Calculated properties

| Compound | Symmetry | System | Functional | Remark | Result | expt. |
|---|---|---|---|---|---|---|
| a-Hf0.48Sr0.22La0.2Ba0.1O1.58 | - | - | r2SCAN+rVV10 | a learned potential made the glass | vibrational entropy at room temperature 2.95 k_B per atom; zero-point vibrational energy (ZPVE) 56.7 meV per atom | - |
| SrIrCu | Imma | - | r2SCAN meta-GGA | - | energy above the convex hull 54 meV per atom; cohesive energy of the solid 4.46 eV per atom; N(E_F) 0.56 per eV per atom; band-structure Sommerfeld coefficient γ_band 3.93 mJ/(mol K²); crystal density 10.21 g/cc; formation energy per atom including spin-orbit coupling -0.187 eV per atom | - |
| EuCrTeO6 | P-31c | - | r2SCAN meta-GGA | - | vibrational entropy at 50 K 11.7 J/(mol K); vibrational entropy at 100 K 41.4 J/(mol K); vibrational entropy at 200 K 108.0 J/(mol K); vibrational entropy at 298 K 167.4 J/(mol K); vibrational entropy at 600 K 300.6 J/(mol K); vibrational entropy at 1000 K 409.5 J/(mol K) | - |
| lanthanum nickel phosphide (LaNiP) | No. 109 | in the LaNiAs lattice | PBEsol+DMFT | - | Sommerfeld constant 4.674 mJ/(mol K²) | - |
| YMn6Al6 | Imm2 | - | r2SCAN meta-GGA | - | energy above the convex hull 33 meV per atom; cohesive energy of the solid 3.78 eV per atom; N(E_F) 0.48 per eV per atom; band-structure Sommerfeld coefficient γ_band 14.8 mJ/(mol K²); crystal density 4.75 g/cc | - |
| Ti6Ir2In | C2/m | - | r2SCAN meta-GGA | - | energy above the convex hull 76 meV per atom; cohesive energy of the solid 5.49 eV per atom; N(E_F) 0.69 per eV per atom; band-structure Sommerfeld coefficient γ_band 14.67 mJ/(mol K²); crystal density 8.91 g/cc; formation energy per atom including spin-orbit coupling -0.519 eV per atom | - |
| NbGeO4 | Cmmm | - | PBEsol+DMFT | - | Sommerfeld constant 5.238 mJ/(mol K²) | - |
| pyrochlore Bi2Ir2O7 | - | - | r2SCAN meta-GGA | - | energy above the convex hull 0.0 meV per atom; cohesive energy of the solid 4.63 eV per atom; N(E_F) 0.37 per eV per atom; band-structure Sommerfeld coefficient γ_band 9.5 mJ/(mol K²); crystal density 11.01 g/cc; formation energy per atom including spin-orbit coupling -1.048 eV per atom | Sommerfeld coefficient = 15.9 mJ/(mol K²) (in zero field, from 0.05 to 4 K, from the heat capacity, on a single crystal) |
| calcium iridium germanide (Ca3Ir4Ge4) | No. 217 | - | r2SCAN meta-GGA | - | energy above the convex hull 0.0 meV per atom; cohesive energy of the solid 5.32 eV per atom; N(E_F) 0.59 per eV per atom; band-structure Sommerfeld coefficient γ_band 15.3 mJ/(mol K²); crystal density 8.99 g/cc; formation energy per atom including spin-orbit coupling -0.732 eV per atom | Sommerfeld coefficient = 25 mJ/(mol K²) (roughly, at low temperatures, from the heat capacity, on a polycrystal) |
| ordered Ba0.5Sr0.5 | No. 227 | - | r2SCAN meta-GGA | - | energy above the convex hull 12 meV per atom; cohesive energy of the solid 1.92 eV per atom; N(E_F) 0.81 per eV per atom; band-structure Sommerfeld coefficient γ_band 1.91 mJ/(mol K²); crystal density 3.11 g/cc | - |
| AgIn2 with Au on 2 of 8 Ag sites and Al on 6 of 16 In sites | - | - | r2SCAN meta-GGA | it fails the test of stability | relative volume change upon formation from the pure elements -0.279 %; formation energy (E_form) -0.0290 eV/atom; E_hull (compound itself excluded from the hull) 0.12 eV/atom | - |
| barium nickel phosphide (BaNi2P2) | No. 139 | - | PBEsol+DMFT | - | Sommerfeld constant 8.980 mJ/(mol K²) | - |
| barium indium phosphide (BaIn2P2) | No. 11 | - | r2SCAN+rVV10 | - | vibrational entropy at 50 K 27.5 J/(mol K); vibrational entropy at 100 K 71.5 J/(mol K); vibrational entropy at 200 K 138.5 J/(mol K); vibrational entropy at 298 K 184.0 J/(mol K); vibrational entropy at 600 K 268.5 J/(mol K); vibrational entropy at 1000 K 331.5 J/(mol K) | - |
| Co4Ni15Ir intermetallic | No. 123 | - | r2SCAN meta-GGA | - | energy above the convex hull 30 meV per atom; cohesive energy of the solid 4.77 eV per atom; N(E_F) 1.05 per eV per atom; band-structure Sommerfeld coefficient γ_band 49.2 mJ/(mol K²); crystal density 10.02 g/cc; formation energy per atom including spin-orbit coupling 0.017 eV per atom | - |
| AgS4 | C2/m | - | r2SCAN+rVV10 | - | energy above the convex hull 110 meV per atom; cohesive energy of the solid 3.04 eV per atom; N(E_F) 0.19 per eV per atom; band-structure Sommerfeld coefficient γ_band 2.20 mJ/(mol K²); crystal density 3.33 g/cc | - |
| Ba3SrMg3 | Cmmm | - | r2SCAN meta-GGA | - | energy above the convex hull 66 meV per atom; cohesive energy of the solid 1.87 eV per atom; N(E_F) 0.76 per eV per atom; band-structure Sommerfeld coefficient γ_band 12.46 mJ/(mol K²); crystal density 2.96 g/cc | - |